Zn2MnP2O8 (space group P-1) / HSE06 / calculated bandgap: 4.32 eV
Al4Mg3C4Se (space group R-3m) / HSE06 / calculated bandgap: 1.55 eV
AuAg6Mg (space group P4/mmm) / r2SCAN / calculated bandgap: 0.00 eV
In9Zn2Ca3 (space group Immm) / r2SCAN / calculated bandgap: 0.00 eV
rhombohedral Bi2Te3 / GW (G0W0@r²SCAN) / calculated bandgap: 0.88 eV; vs lab value: band gap = 0.15 eV (rhombohedral tetradymite, spectroscopy)
ordered Mg1.5Zn0.5PbS2Se (space group P1), (001) plane strained biaxially by -0.75% / TPSSh / calculated bandgap: 2.49 eV
orthorhombic Ba2SiO4 / r2SCAN / calculated bandgap: 5.40 eV
HgRuBa2O6 (space group Fm-3m) / PBEsol / calculated bandgap: 0.00 eV